Simulation summary

Task: estimate the r2SCAN result for double perovskite Ba₂ZnMoO₆.
Answer: volume 13.4 Å³/atom

Task: estimate the LDA result for body-centered cubic vanadium metal.
Answer: volume 12.5 Å³/atom
As measured, V (Im-3m) has a volume of 13.72 Å³/atom (diffraction).